compound; space group; case; expt.; theory; remark; result
Y4SnGe2; I-42d; -; -; r2SCAN; -; "position of the reflectivity dip 450 nm; reflectivity at the bottom of the spectral dip 38 %"
YZn(100) [Pm3̄m] on a CaGeN₂(001) [I4̄2d] substrate; -; -; -; r2SCAN+rVV10; this method failed a lab check: work of separation; work of separation 2.78 J/m^2
WNiRhIr; I4̄m2; -; -; r2SCAN; -; "average volume of tungsten atoms by Bader partitioning 12.8 Å³; average volume of nickel atoms by Bader partitioning 10.5 Å³; average volume of rhodium atoms by Bader partitioning 14.3 Å³; average volume of iridium atoms by Bader partitioning 16.6 Å³"
PtSe; R3m; -; -; SevenNet-0 (machine-learned potential); without LO-TO splitting; highest Γ-point phonon frequency 218 cm-1
Ru(112̄0)/1L-TiS₃ junction; -; -; -; r2SCAN+rVV10 with HSE06 band edges; "the sheet didn't stay whole; this method failed a lab check: a barrier's change between two contacts, against spectra"; "E_c − E_F at the interface 0.072 eV; E_F − E_v at the interface 1.044 eV"
Sr₂OTe; P4/nmm; 4 GPa; -; B3LYP; -; "absorption edge at α = 10 μm⁻¹ 4.340 eV; R(589 nm) 14.26 %; real part of the complex refractive index at 589 nm 2.214; imaginary part of the refractive index at 589 nm 0.000; real part of the complex refractive index at 193 nm 2.414; imaginary part of the refractive index at 193 nm 1.345"
Na2AsH; I4mm; -; -; HSE06; -; "calculated minimum direct energy gap 1.72 eV; calculated E_gap with SO coupling 1.64 eV"
Ba₁₂MgZn₅; Immm; -; -; r2SCAN; -; net magnetization 0.06 Bohr magnetons per atom
BaSr₃O₄; Cmmm; electron transport; -; HSE06 with spin–orbit coupling; -; (PF/τ)_max (300 K, abs(S) ≥ 100 μV/K) 9.0 ×10¹⁰ W/(m K² s)
BaFePoO₆; C2; -; -; r2SCAN+U; -; heat of formation -1.57 eV atom⁻¹
Zr₃SSeTe₄; P3m1; (0001) biaxial strain, ε = -1%; -; rVV10; -; lowest ω_opt(Γ) (< 0 if imaginary) 19.10 cm-1
ZrSn₂S₄Se₂; P3m1; 2 GPa; -; HSE06+D3(BJ); -; calculated lowest direct bandgap 1.751 eV
YNbO4; P2/c; -; -; HSE06; -; average distance d_avg from Y to the 6 nearest atoms 2.328 Å
MoAs; P6̄m2; -; -; N12; without LO-TO splitting; highest Γ-point phonon frequency 312 cm-1
Ta4CoSi; P4/mcc; -; -; r2SCAN; -; "reflectance at a wavelength of 450 nm 54 %; reflectance at a wavelength of 550 nm 53 %; reflectance at a wavelength of 633 nm 54 %; reflectance at a wavelength of 650 nm 54 %"
MnPd₃Al₄; P4/mmm; -; -; r2SCAN; -; "orbital-resolved DOS at E_F for Mn 3d (eV⁻¹ per Mn atom) 0.67; orbital-resolved DOS at E_F for Pd 4d (eV⁻¹ per Pd atom) 0.19; orbital-resolved DOS at E_F for Al 3p (eV⁻¹ per Al atom) 0.26"
AlB2-type ZrB₂; -; -; shear modulus 231.7 GPa (single crystal, 300 K, rectangular parallelepiped resonance), Young's modulus 489 GPa (AlB2 type (C32), ceramic, 99.8% dense), C11 567.8 GPa (single crystal, 300 K), C66 255.4 GPa (single crystal, 300 K, rectangular parallelepiped resonance); r2SCAN; -; "rigidity modulus μ of the isotropic aggregate 237 GPa; polycrystalline Young's modulus E 537 GPa; c11 576 GPa; c66 260 GPa"
Na₂BeGeP₂; P3m1; -; -; PET-OMAD-S (machine-learned potential); -; bulk elastic modulus 44 GPa
ScAu₂AgGa₂; P3̄m1; lattice parameters set to YAu₂AgGa₂ values; -; HSE06; -; near-Fermi-level density of states (DOS, window half-width ≈ 0.2 eV) 0.398 states/eV per atom
YGa₂(101̄1) [P6/mmm] on a Sc₂C(011̄1) [P3̄m1] substrate; -; -; -; r2SCAN+rVV10; -; "work of separation 1.98 J/m^2; minimum atom–atom distance between film and substrate 2.06 Å; ΔΦ (YGa₂ relative to Sc₂C) 1.00 eV"
MoTa₂W₅; Pm; -; -; EAM (force field); -; bulk elastic modulus 270 GPa
Fe3Ni4Pd; Pmma; -; -; r2SCAN; -; Pd magnetic moment 0.30 μB
HgSb2; Cmcm; -; -; r2SCAN+rVV10; -; mean atomic volume 28.6 Å³ per atom
CaSb₁₀O₁₀S₆; C2/c; -; density 4.8 g/cm³ (sarabauite, directly measured, natural mineral); r2SCAN; -; "energy above the convex hull 0.0 meV atom⁻¹; cohesive energy 3.90 eV atom⁻¹; mass density 4.81 g/cc; E_form (SOC) -1.161 eV atom⁻¹"